Computed values

We ran MS2 on monoclinic ZrO2 (P21/c) and found that its polycrystalline shear modulus G is 89.3 GPa, its tensile modulus (isotropic) is 230 GPa, its isotropic Poisson ratio ν is 0.286, its elastic stiffness c11 is 306 GPa, its elastic stiffness c12 is 170 GPa and its elastic stiffness c13 is 81.4 GPa. Measurements on it find a shear modulus of 96.3 GPa (monoclinic, polycrystal, 298 K), a Young's modulus of 245 GPa (monoclinic) and a Poisson's ratio of 0.3 (monoclinic, ceramic).
We ran HSE06+D3 on BiCuOSe (P4/nmm) and found that its polycrystalline shear modulus G is 46.9 GPa, its tensile modulus (isotropic) is 122 GPa, its isotropic Poisson ratio ν is 0.297, its elastic stiffness c11 is 176 GPa, its elastic stiffness c12 is 80.4 GPa and its elastic stiffness c13 is 71.6 GPa. Experimentally, BiCuOSe (P4/nmm) has a Young's modulus of 78.8 GPa (powder, 300 K) and a Poisson's ratio of 0.25.
When Ni3 O8 V2 (Cmce) is calculated with MS2, the polycrystalline shear modulus G is 68.5 GPa, the tensile modulus (isotropic) is 177 GPa, the isotropic Poisson ratio ν is 0.295, the elastic stiffness c11 is 228 GPa, the elastic stiffness c12 is 99.6 GPa and the elastic stiffness c13 is 95.4 GPa.
When CoBr2 (P-3m1) is calculated with vdW-DF3-opt2, the polycrystalline shear modulus G is 11.2 GPa, the tensile modulus (isotropic) is 29.4 GPa, the isotropic Poisson ratio ν is 0.315, the elastic stiffness c11 is 58.0 GPa, the elastic stiffness c12 is 31.4 GPa and the elastic stiffness c13 is 11.5 GPa.
We ran HSE06+D3 on hcp Gd (P63/mmc) and found that its polycrystalline shear modulus G is 30.8 GPa, its tensile modulus (isotropic) is 73.9 GPa, its isotropic Poisson ratio ν is 0.201, its elastic stiffness c11 is 86.9 GPa, its elastic stiffness c12 is 26.1 GPa and its elastic stiffness c13 is 14.9 GPa. In the lab, Gd (P63/mmc) shows a shear modulus of 21.8 GPa (CRC handbook value), a Young's modulus of 56.2 GPa (hcp, 293 K), a Poisson's ratio of 0.26 (hcp), a C11 of 67.8 GPa (single crystal), a C12 of 25.6 GPa (hexagonal, single crystal, 298 K) and a C13 of 20.7 GPa (hexagonal, single crystal, 298 K).
When fcc Ca (Fm-3m) is calculated with BEEF-vdW, the polycrystalline shear modulus G is 8.37 GPa, the tensile modulus (isotropic) is 21.5 GPa, the isotropic Poisson ratio ν is 0.283, the elastic stiffness c11 is 21.5 GPa, the elastic stiffness c12 is 14.0 GPa and the elastic stiffness c13 is 14.0 GPa. In the lab, Ca (Fm-3m) shows a shear modulus of 7.9 GPa (α (A1), 298 K), a Young's modulus of 21 GPa (fcc), a Poisson's ratio of 0.31 (fcc, polycrystal), a C11 of 27 GPa and a C12 of 18.22 GPa (inelastic neutron scattering).
When δ-AlO(OH) (Pmn21) is calculated with r2SCAN+D4, the polycrystalline shear modulus G is 152 GPa, the tensile modulus (isotropic) is 355 GPa, the isotropic Poisson ratio ν is 0.169, the elastic stiffness c11 is 442 GPa, the elastic stiffness c12 is 74.6 GPa and the elastic stiffness c13 is 103 GPa. When it is measured, the shear modulus is 145.2 GPa (single crystal, Brillouin scattering).
When spinel MnFe2O4 is calculated with BLYP, the polycrystalline shear modulus G is 53.1 GPa, the tensile modulus (isotropic) is 142 GPa, the isotropic Poisson ratio ν is 0.336, the elastic stiffness c11 is 192 GPa, the elastic stiffness c12 is 120 GPa and the elastic stiffness c13 is 120 GPa.
We ran RPBE on Pd (Fm-3m) and found that its polycrystalline shear modulus G is 42.3 GPa, its tensile modulus (isotropic) is 116 GPa, its isotropic Poisson ratio ν is 0.368, its elastic stiffness c11 is 175 GPa, its elastic stiffness c12 is 132 GPa and its elastic stiffness c13 is 132 GPa. Experimentally, Pd (Fm-3m) has a shear modulus of 43.6 GPa (fcc, 298 K, annealed), a Young's modulus of 117 GPa (cold worked), a Poisson's ratio of 0.39 (fcc), a C11 of 227 GPa (single crystal) and a C12 of 176.04 GPa (fcc, single crystal, 300 K, adiabatic).
When carobbiite (KF) is calculated with revPBE+D3, the polycrystalline shear modulus G is 16.4 GPa, the tensile modulus (isotropic) is 41.3 GPa, the isotropic Poisson ratio ν is 0.256, the elastic stiffness c11 is 62.3 GPa, the elastic stiffness c12 is 11.1 GPa and the elastic stiffness c13 is 11.1 GPa. Measurements on it find a shear modulus of 16.7 GPa (rock salt, 295 K, Hill average of single-crystal constants, ultrasonic pulse), a Young's modulus of 42.58 GPa (NaCl structure, polycrystal, 298 K, Voigt-Reuss-Hill average of single-crystal constants, from single-crystal elastic constants), a Poisson's ratio of 0.275 (isotropic average of measured elastic constants), a C11 of 64.85 GPa (B1, single crystal, 298 K, adiabatic) and a C12 of 14.6 GPa (single crystal, 300 K).
When Ca2 N1 (R-3m) is calculated with LAK, the polycrystalline shear modulus G is 15.9 GPa, the tensile modulus (isotropic) is 41.8 GPa, the isotropic Poisson ratio ν is 0.313, the elastic stiffness c11 is 110 GPa, the elastic stiffness c12 is 29.5 GPa and the elastic stiffness c13 is 5.7 GPa.
We ran HSEsol on L12 FeNi3 (Pm-3m) and found that its polycrystalline shear modulus G is 107 GPa, its tensile modulus (isotropic) is 273 GPa, its isotropic Poisson ratio ν is 0.274, its elastic stiffness c11 is 283 GPa, its elastic stiffness c12 is 160 GPa and its elastic stiffness c13 is 160 GPa. In the lab, it shows a C11 of 246 GPa (298 K) and a C12 of 148 GPa (298 K).
When Co1 P1 (Pnma) is calculated with HSE06, the polycrystalline shear modulus G is 124 GPa, the tensile modulus (isotropic) is 309 GPa, the isotropic Poisson ratio ν is 0.247, the elastic stiffness c11 is 398 GPa, the elastic stiffness c12 is 111 GPa and the elastic stiffness c13 is 83.8 GPa.
We ran BLYP on diamond-cubic Ge and found that its polycrystalline shear modulus G is 40.3 GPa, its tensile modulus (isotropic) is 93.9 GPa, its isotropic Poisson ratio ν is 0.166, its elastic stiffness c11 is 87.8 GPa, its elastic stiffness c12 is 26.4 GPa and its elastic stiffness c13 is 26.4 GPa. When Ge (Fd-3m) is measured, the shear modulus is 54.8 GPa, the Young's modulus is 131.6 GPa (isotropic aggregate from single-crystal elastic data), the Poisson's ratio is 0.26 (296 K), the C11 is 124 GPa (diamond, 298 K, ultrasound) and the C12 is 48.3 GPa (diamond, 300 K).
When diamond cubic Si is calculated with HSEsol, the polycrystalline shear modulus G is 68.2 GPa, the tensile modulus (isotropic) is 167 GPa, the isotropic Poisson ratio ν is 0.225, the elastic stiffness c11 is 171 GPa, the elastic stiffness c12 is 66.0 GPa and the elastic stiffness c13 is 66.0 GPa. When Si (Fd-3m) is measured, the shear modulus is 65.97 GPa (298 K), the Young's modulus is 179 GPa, the Poisson's ratio is 0.22 (diamond, single crystal), the C11 is 165.8 GPa (cubic, 298 K), the C12 is 63.94 GPa (diamond, single crystal) and the C13 is 63.9 GPa (single crystal, literature standard; sample axes, axes 1 and 2 not cube axes).
When half-Heusler GdPdBi is calculated with AM05, the polycrystalline shear modulus G is 40.0 GPa, the tensile modulus (isotropic) is 104 GPa, the isotropic Poisson ratio ν is 0.294, the elastic stiffness c11 is 138 GPa, the elastic stiffness c12 is 56.9 GPa and the elastic stiffness c13 is 56.9 GPa. Experimentally, it has a Young's modulus of 102 GPa (half-Heusler, polycrystal, spark plasma sintered, PEM).
When rock-salt YbS (Fm-3m) is calculated with B3LYP, the polycrystalline shear modulus G is 42.2 GPa, the tensile modulus (isotropic) is 101 GPa, the isotropic Poisson ratio ν is 0.192, the elastic stiffness c11 is 126 GPa, the elastic stiffness c12 is 18.8 GPa and the elastic stiffness c13 is 18.8 GPa.
We ran r2SCAN0 on wolframite-type MnWO4 and found that its polycrystalline shear modulus G is 55.6 GPa, its tensile modulus (isotropic) is 148 GPa, its isotropic Poisson ratio ν is 0.333, its elastic stiffness c11 is 223 GPa, its elastic stiffness c12 is 103 GPa and its elastic stiffness c13 is 118 GPa.
We ran HSE06+D3 on rock-salt RbBr (Fm-3m) and found that its polycrystalline shear modulus G is 7.42 GPa, its tensile modulus (isotropic) is 19.3 GPa, its isotropic Poisson ratio ν is 0.298, its elastic stiffness c11 is 41.6 GPa, its elastic stiffness c12 is 3.1 GPa and its elastic stiffness c13 is 3.1 GPa. As measured, it has a shear modulus of 6.5 GPa (298 K, Hill average of single-crystal elastic constants, ultrasonic), a Young's modulus of 17 GPa (polycrystal, 298 K), a Poisson's ratio of 0.298 (rock salt, single crystal, 295 K, Hill average of single-crystal constants, ultrasonic pulse), a C11 of 31.52 GPa (cubic, single crystal, 300 K) and a C12 of 4.9 GPa (NaCl structure, 298 K, adiabatic).
When γ'-MoC (P63/mmc) is calculated with LDA, the polycrystalline shear modulus G is 148 GPa, the tensile modulus (isotropic) is 392 GPa, the isotropic Poisson ratio ν is 0.325, the elastic stiffness c11 is 552 GPa, the elastic stiffness c12 is 184 GPa and the elastic stiffness c13 is 354 GPa. Experimentally, MoC (hexagonal) has a Poisson's ratio of 0.204.
We ran LDA on MgCu2-type CaAl2 and found that its polycrystalline shear modulus G is 45.7 GPa, its tensile modulus (isotropic) is 111 GPa, its isotropic Poisson ratio ν is 0.209, its elastic stiffness c11 is 125 GPa, its elastic stiffness c12 is 32.7 GPa and its elastic stiffness c13 is 32.7 GPa. Experiment gives it a Young's modulus of 85.5 GPa (nanoindentation) and a C11 of 97 GPa.
When Ca2 Cu1 O3 (Immm) is calculated with revPBE, the polycrystalline shear modulus G is 55.6 GPa, the tensile modulus (isotropic) is 141 GPa, the isotropic Poisson ratio ν is 0.270, the elastic stiffness c11 is 163 GPa, the elastic stiffness c12 is 24.4 GPa and the elastic stiffness c13 is 41.7 GPa.
We ran r2SCAN+D4 on rocksalt CsF (Fm-3m) and found that its polycrystalline shear modulus G is 10.8 GPa, its tensile modulus (isotropic) is 28.6 GPa, its isotropic Poisson ratio ν is 0.321, its elastic stiffness c11 is 52.9 GPa, its elastic stiffness c12 is 13.4 GPa and its elastic stiffness c13 is 13.4 GPa. In the lab, it shows a shear modulus of 9.61 GPa (NaCl structure, polycrystal, 298 K, Voigt-Reuss-Hill average of single-crystal constants, from single-crystal elastic constants), a Young's modulus of 25.41 GPa (NaCl structure, polycrystal, 298 K, Voigt-Reuss-Hill average of single-crystal constants, from single-crystal elastic constants), a Poisson's ratio of 0.323 (NaCl structure, polycrystal, 298 K, Voigt-Reuss-Hill average of single-crystal constants, from single-crystal elastic constants), a C11 of 44.06 GPa (NaCl structure, single crystal, 298 K, adiabatic, ultrasonic) and a C12 of 13.8 GPa (NaCl structure).
We ran HSEsol on Bi4 Ge3 O12 (I-43d) and found that its polycrystalline shear modulus G is 47.2 GPa, its tensile modulus (isotropic) is 111 GPa, its isotropic Poisson ratio ν is 0.180, its elastic stiffness c11 is 124 GPa, its elastic stiffness c12 is 25.3 GPa and its elastic stiffness c13 is 25.3 GPa. Experiment gives Bi4 Ge3 O12 (I-43d) a C11 of 115.8 GPa (single crystal, 298 K) and a C12 of 27 GPa (single crystal, 298 K).